Stillinger-Weber (force field) gives Hg4Se3S [No. 38] (at 4 GPa) a cell volume per atom of 27.4 Å³/atom.
DFT (PBEsol) predicts that CdMg2ZnS4 [No. 156] has a cell volume per atom of 22.2 Å³/atom.
hybrid DFT (HSE06) gives Na4SiGeO6 [Cm] (1 + 1 superlattice) a cell volume per atom of 13.4 Å³/atom.
r2SCAN-L gives MgTe [No. 225] a cell volume per atom of 25.9 Å³/atom. Experimentally, MgTe (P63mc) has a volume of 32.42 Å³/atom (diffraction).
DFT (PBEsol) gives Au2SnBi [No. 187] (P-6m2 order with 100% unlike pairs) a cell volume per atom of 23.9 Å³/atom.
DFT (r2SCAN) predicts that HfZrPt12In2 [No. 139] has a cell volume per atom of 16.2 Å³/atom.
DFT (r2SCAN) gives Mo2Rh9Pd [No. 123] a cell volume per atom of 14.1 Å³/atom.
DFT (r2SCAN) gives SrNbAsO6 [No. 149] a cell volume per atom of 13.5 Å³/atom.
r2SCAN+U predicts that Li4NiNbO6 [No. 5] has a cell volume per atom of 8.9 Å³/atom.
mBEEF predicts that WMoO6 [No. 160] (-1% uniaxial strain along [0001]) has a cell volume per atom of 14.1 Å³/atom.
PET-OMAD-S (machine-learned potential) gives Pb5Ge6C [No. 6] (remark: doubtful: it relaxed to a cell whose proportions differ from the given one's by over 8%) a cell volume per atom of 24.7 Å³/atom.
r2SCAN+rVV10 predicts that Ag4SiTe5 [No. 79] has a cell volume per atom of 24.5 Å³/atom.
rVV10 gives 1T-SiTe2 a cell volume per atom of 28.7 Å³/atom.
r2SCAN+rVV10 gives C12H14N4O4Zn [No. 15] a cell volume per atom of 9.7 Å³/atom.
hybrid DFT (HSE06) predicts that CsRbLi2HfSe4 [No. 3] has a cell volume per atom of 31.6 Å³/atom.
DFT (r2SCAN) predicts that Ag8P [No. 139] has a cell volume per atom of 17.1 Å³/atom.